Calculated properties

Q: What does r²SCAN give for A15 Ti3Au?
A: The ΔV_ZP/V_static is 0.41 % of volume, the V(300 K) is 16.64 Å3/atom, the mass density at 300 K is 8.50 g/cm3, the static-lattice bulk modulus is 144 GPa, the bulk modulus at 0 K is 142 GPa and the bulk modulus at 300 K is 139 GPa.
In experiments on it, the volume is 16.54 Å³/atom (diffraction).